First-principles data

Au4Pd (space group No. 87) by r²SCAN => volume 17 Å³ per atom
CoTeO4 (space group P21/c) by r2SCAN+U => density 6.18 g/cm³, energy above competing phases -78 meV/atom
YbAgPb (space group P-62m) by r²SCAN => energy of formation -0.4 eV per atom
MgSO4 (space group Cmcm) by Boltzmann equation in r2SCAN => mean lattice thermal conductivity at 300 K by the Boltzmann equation in r2SCAN 9.22 W/(m K)
AgHgSe2O8 (space group No. 2) by r²SCAN => lead of parallel spins over the best other order -55 meV per magnetic atom
Cs2Se2 (space group No. 71) by r2SCAN+rVV10 => volume 47 Å³ per atom
GaSc (space group No. 221) by r²SCAN => volume 19 Å³ per atom [measured: GaSc (Cmcm): volume = 19.98 Å³/atom (diffraction)]
Ag2CsF5 (space group No. 15) by r2SCAN+rVV10 => density 5.17 g/cm³, energy above competing phases 48 meV/atom, cohesive energy 3.23 eV/atom
WNbC (space group No. 31) by PET-OMAD-S (machine-learned potential) => bulk modulus 263 GPa
CuCr2H2 (space group No. 139), double counting: fixed, kelvin: 600 by PBEsol+DMFT at 600 K with a fixed double counting => magnetic ions' share of the states at the poorer edge of the gap by DMFT, taken as 0 if there is no gap or a wide band sets it 0.0 %
NiMnTe (space group P4/nmm) by r²SCAN => net moment 0.0 μB per atom
TiNb2N3 (space group P-6m2) by GGA-PBEsol (remark: doubtful) => resistivity from phonons at 300 K (along c) 121.9 μΩ cm
TaAs (space group Fdd2) by PET-OMAD-S (machine-learned potential) => elastic constant C44 90.99 GPa, highest zone-centre vibration of the computed cell 276.4 cm⁻¹, Poisson's ratio (Hill average) 0.282, longitudinal speed of sound in a polycrystal 4.919 km/s, transverse speed of sound in a polycrystal 2.712 km/s, elastic Debye temperature 349.4 K
ErSeI (space group No. 59) by GGA-PBE => density 5.17 g/cm³, energy above competing phases -16 meV/atom
half-Heusler ScPdSb (space group F-43m) by r²SCAN => density 7.11 g/cm³, energy above competing phases -202 meV/atom, cohesive energy 4.70 eV/atom
TaCrH3 (space group P4/nmm), no spin by r²SCAN => energy of formation 0.1 eV per atom
KBrCl2 (space group No. 61) by DD-RSH-CAM with spin-orbit coupling => calculated band gap 5.6 eV
Zn5Li7Ge3 (space group No. 215) by r2SCAN, from the optical spectrum => plasma energy of the free electrons 4.89 eV
sodium disilicate (space group No. 5) by HSE => calculated least direct gap 5.83 eV, density 2.34 g/cm³, energy above competing phases 56 meV/atom [measured: Na2Si2O5 (monoclinic, P21/c): density = 2.6 g/cm³]
hafnium mononitride (space group No. 194), on the lattice of NbN by PET-OMat-S (machine-learned potential) (remark: without LO-TO splitting) => top optical phonon 650 cm⁻¹
FeWP2 (space group No. 11), no spin by r²SCAN => energy of formation -0.3 eV per atom
AlBiTeO6 (space group No. 149) by DD-r2SCANH with spin-orbit coupling => calculated band gap 4.0 eV
Ta2MoN3 (space group P-6m2) by GGA-PBEsol => volume 10 Å³ per atom
zinc-blende indium(III) phosphide (space group No. 216) by GGA-PBEsol => shear modulus (Hill average) 31.99 GPa, Young's modulus (Hill average) 82.64 GPa, elastic constant C11 93.24 GPa, elastic constant C12 52.50 GPa, elastic constant C44 43.30 GPa, Poisson's ratio (Hill average) 0.292 [measured: shear modulus = 34.3 GPa (isotropic average of measured elastic constants), Young's modulus = 86 GPa, C11 = 101.1 GPa (298 K), C12 = 56.1 GPa (zincblende, 300 K), C44 = 46 GPa (cubic ZnS structure), Poisson's ratio = 0.37 (zincblende, single crystal, 300 K, stress and strain within (111) plane, derived from measured elastic constants, ultrasound velocity)]
Rh3MnP (space group No. 129) by r²SCAN => density 9.42 g/cm³, energy above competing phases 50 meV/atom, cohesive energy 5.21 eV/atom, states at Fermi level 0.52 per eV per atom
Cu3TlS2 (space group No. 166) by HSE => calculated band gap 1.3 eV
YIr (space group P63/mmc) by r²SCAN => density 10.33 g/cm³, energy above competing phases 483 meV/atom, cohesive energy 6.00 eV/atom, states at Fermi level 0.28 per eV per atom
VPd2 (space group Immm), on the lattice of TaPd2 by r²SCAN => density of states within about 0.2 eV of the Fermi level 0.933 states/eV per atom, mean Fermi velocity 3.536 10⁵ m/s
rhombohedral gadolinium oxyfluoride by r²SCAN => largest atomic moment 6.87 μB, magnetisation 0.00 T, lead of parallel spins over the best other order -3 meV per magnetic atom
HfPd (space group Cmcm) by r²SCAN => calculated band gap 0.0 eV
GaScN2 (space group No. 8) by HSE => calculated band gap 3.0 eV
Ca2CN2F2 (space group No. 164) by r²SCAN => shear modulus 20 GPa, Young's modulus 55 GPa